Compound, Symmetry, Functional, Remark, Result, experiment
HfZrV2As2, I4mm, r2SCAN, -, Hf-5d N(EF) per eV per Hf atom 0.59; Zr-4d N(EF) per eV per Zr atom 0.65; V-3d N(EF) per eV per V atom 0.70; As-4s N(EF) per eV per As atom 0.009; As-4p N(EF) per eV per As atom 0.089, -
amorphous Si60Mg21Ti12B7 oxide, -, r2SCAN, a learned potential made the glass, static dielectric constant 6.092, -
Cr₂₃C₆, Fm-3m, r²SCAN+D4, -, spin moment at the Cr site 2.21 Bohr magnetons, -
SrTaNbIr₂, I-4m2, r2SCAN, -, real part of the dielectric function at 633 nm 5.1; Im(ε) at 633 nm 14, -
ordered Sr₀.₃₇₅Ca₀.₆₂₅Te, R-3m, r²SCAN+rVV10 shifted to the HSE06 gap, -, long-wavelength refractive index 2.40; high-frequency relative permittivity 5.74; refractive index at 589 nm 2.57; Δn(λ → ∞) 0.002; double refraction for 589 nm light 0.003; direct optical absorption onset E_onset at 1 μm⁻¹ 3.28 eV, -
AcPaMo₂O₈, I-4, r²SCAN+U, -, Pa 5f orbital occupancy per atom 1.4; centroid of the occupied Pa 5f PDOS (E_VBM = 0) -3.44 eV; Mo 4d orbital occupancy per atom 3.7; centroid of the occupied Mo 4d PDOS (E_VBM = 0) -4.09 eV; O 2p orbital occupancy per atom 4.7; centroid of the occupied O 2p PDOS (E_VBM = 0) -3.98 eV, -
Sr₂SnSe₅, P2₁2₁2, vdW-DF-cx, -, average volume per atom 26 Å³/atom, "volume = 26.77 Å³/atom (293 K, diffraction)"
Ca2In5Sn, Pbam, r2SCAN, -, absorption cross section per unit volume of a small sphere in water from 400 to 700 nm 10 μm²/μm³; absorption cross section per unit volume of a small sphere in water from 700 to 1350 nm 1.9 μm²/μm³, -